Formula  Symmetry  System  Functional  Remark  Result  measured
monoclinic Sr2Ca8Mg  No. 12  -  r2SCAN meta-GGA  -  Sr 4d PDOS at EF (states/eV/Sr atom) 0.84; Ca 3d PDOS at EF (states/eV/Ca atom) 0.61  -
PbZrO3 (100)/CdTe (110) heterojunction  -  -  r²SCAN+rVV10 with HSE06 band edges  -  valence band discontinuity ΔEv (positive if higher in the film) -0.372 eV; conduction band discontinuity ΔEc (positive if higher in the film) 1.87 eV  -
monoclinic SrTa2H6(11-1) slab  No. 9  -  r2SCAN meta-GGA  -  specific surface energy 1.09 J m-2  -
Sn2GeSSe5  P3m1  -  DFT-LDA  -  polycrystalline shear modulus in the Voigt-Reuss-Hill approximation 18.93 GPa; Young's modulus (Voigt–Reuss–Hill average) 48.89 GPa; elastic stiffness c11 112.7 GPa; elastic stiffness c12 36.70 GPa; elastic stiffness c13 25.84 GPa; elastic stiffness c33 30.50 GPa  -
monoclinic Mg2Sn2AsP3  No. 5  -  HSE06 hybrid DFT  -  calculated energy band gap 1.92 eV  -
orthorhombic NaLiSe  No. 62  -  r2SCAN meta-GGA  -  rms vibrational amplitude of Na in the a direction at 298 K 0.134 Å; square root of the b-axis mean-square displacement of Na at 298 K 0.136 Å; rms displacement of Na along c at 298 K 0.140 Å; rms vibrational amplitude of Li in the a direction at 298 K 0.137 Å; square root of the b-axis mean-square displacement of Li at 298 K 0.128 Å; rms displacement of Li along c at 298 K 0.132 Å  -
CsPbCl3 (100) covered by In2S3 (001)  -  -  r²SCAN+rVV10  -  separation work 0.49 J m-2; shortest interatomic distance across the interface 2.69 Å; dipole-induced potential shift at the interface 0.83 eV  -
monoclinic SrSbO2F  No. 11  -  r2SCAN meta-GGA  -  enthalpy of formation -2.62 eV per atom  -
tetragonal HfV2Ga4  No. 139  -  HSE03+SOC  -  calculated energy band gap 0.00 eV  band gap 0 eV (a metal, no gap)
amorphous Ga1O1.29N0.14 on Si  -  -  dielectric-dependent PBE0  a learned potential made the glass; this method failed its lab check  calculated electronic band gap of the insulating layer 4.288 eV  -
LaIrAs2  -  film, in (11-20) orientation,, around 10 Å in thickness, indices relative to the ordered structure's axes, outermost La exchanged for Pr  DFT (PBEsol)  -  work function 3.90 eV  -
orthorhombic GdSnGe  No. 63  -  r2SCAN meta-GGA  -  net magnetization 0.00 Bohr magnetons per atom  -
monoclinic HfGeAs2  No. 11  -  the learned potential PET-MAD, at its own relaxed structure and not DFT's  -  equilibrium volume predicted by a machine-learned interatomic potential 19.70 A^3/atom; MLIP formation energy (MLIP-relaxed structures) -0.488 eV per atom; machine-learned force field energy above the hull of competing phases at MLFF-optimised geometries 123 meV/atom  -
hexagonal aluminum diboride (AlB2)  No. 191  -  PET-MAD-S 1.6 (machine-learned potential)  -  volume per atom 8.4 A^3/atom  -
monoclinic V2InO6  No. 12  +2.25% isotropic strain within the (001) plane  HSE06 hybrid DFT  -  maximum atom-resolved spin moment 0.586 Bohr magnetons  -
orthorhombic TaGeTe4  No. 36  ultrathin sheet, thickness 1 layer  rVV10  -  cleaving energy 0.44 J m-2  -
Mg(BrO3)2·H2O  P21/c  (010) surface  r2SCAN meta-GGA  perhaps lowered by a distortion  specific surface energy 0.22 J m-2  -
triclinic FeGe(OH)6  No. 1  -  r²SCAN+rVV10  in the model cell's axes, which needn't be the real crystal's  elastic stiffness c11 174 GPa; elastic stiffness c12 42.7 GPa; elastic stiffness c13 46.5 GPa; elastic stiffness c33 190 GPa; elastic stiffness c44 39.5 GPa; elastic stiffness c66 42.9 GPa  -
ZnInRhO4  Imma  at 300 K  r2SCAN meta-GGA  -  median phonon mean free path for heat conduction 140 nm; median heat-carrier speed 2.8 km s⁻¹; median heat-carrier lifetime 43 ps  -
In4GaPSb4  R3m  -  PET-MAD-S 1.6 (machine-learned potential)  without LO-TO splitting  highest Γ-point phonon frequency 300 cm^-1  -
tetragonal BaSrRu2Si2  No. 99  99Ru Mössbauer resonance  r²SCAN+rVV10  -  Ru isomer shift relative to Ru metal -0.32 mm/s; signed quadrupole coupling constant (QCC) of Ru 0.78 mm/s; zz component of the Ru electric-field-gradient tensor in its principal axis system 10.1 ×10²¹ V/m²; EFG asymmetry parameter η at the Ru site 0.05  -
hexagonal SrPt4B  No. 191  -  r2SCAN meta-GGA  -  plasma energy ħω_p 4.11 eV; Fermi-surface rms average of vF 5.02 ×10⁵ m/s; bulk resistivity × electron mean free path 15.6 ×10⁻¹⁶ Ω m²; lowest plasma frequency ωp 3.45 eV; maximum plasma frequency 5.18 eV; ρ × λ (best axis) 10.7 ×10⁻¹⁶ Ω m²  -
orthorhombic BaAl4S7  No. 31  S-site As (site 3 of 4), 1 out of 14  DFT (PBEsol)  -  total spin moment per cell 1 Bohr magnetons; maximum atom-resolved spin moment 0.336 Bohr magnetons  -
trigonal Zr3Ag2Zn4  No. 164  -  r2SCAN meta-GGA  -  real permittivity ε′ at 633 nm 0.80; imaginary part of the dielectric function at 633 nm 20  -
Hf5GaSn3  P63/mcm  -  r2SCAN meta-GGA  -  shear modulus 78 GPa; Young's modulus E 194 GPa  -
rhombohedral KTlSr2Br6  No. 146  -  r²SCAN+rVV10  -  dNN(Sr–Br) 3.00 Å; dNN(K–Br) 3.24 Å; dNN(Tl–Br) 3.29 Å  -
tetragonal Ba2V2OSe2F2  No. 139  -  r2SCAN meta-GGA  without LO-TO splitting  highest Γ-point phonon frequency 428 cm^-1  -
monoclinic Na2LiMnF6  No. 14  -  r²SCAN+U  -  zz component of the Na electric-field-gradient tensor in its principal axis system -0.60 ×10²¹ V/m²; EFG asymmetry parameter η at the Na site 0.24; Na NQCC (absolute value) 1.50 MHz; highest Na NQR frequency 0.758 MHz; zz component of the Li electric-field-gradient tensor in its principal axis system -0.188 ×10²¹ V/m²; EFG asymmetry parameter η at the Li site 0.34  -
CuMnP2Se6  C2  -  r²SCAN+rVV10  -  maximum local magnetic moment 4.23 Bohr magnetons; net magnetization 0.21 T; absolute spin polarisation at the Fermi level 100 %; lowest energy among non-FM spin configurations, referenced to FM 14 meV per magnetic atom  -
Pd (001) on CaTiO3 (100)  -  -  r²SCAN+rVV10  this method failed a lab check: a work of adhesion's change between two substrates  ideal work of separation (W_sep) 1.20 J m-2; work of adhesion Wad (at most 2γ_metal) 1.20 J m-2; equilibrium wetting angle θeq 115 deg  -
rhombohedral Bi2AlCrO6  No. 146  300 K  r²SCAN+U  -  median phonon mean free path for heat conduction 61 nm; median heat-carrier speed 2.8 km s⁻¹; median heat-carrier lifetime 21 ps  -
monoclinic Cd3O2S  No. 9  -  HSE06 hybrid DFT  -  calculated direct band gap 1.14 eV; calculated band gap with SOC 1.14 eV  -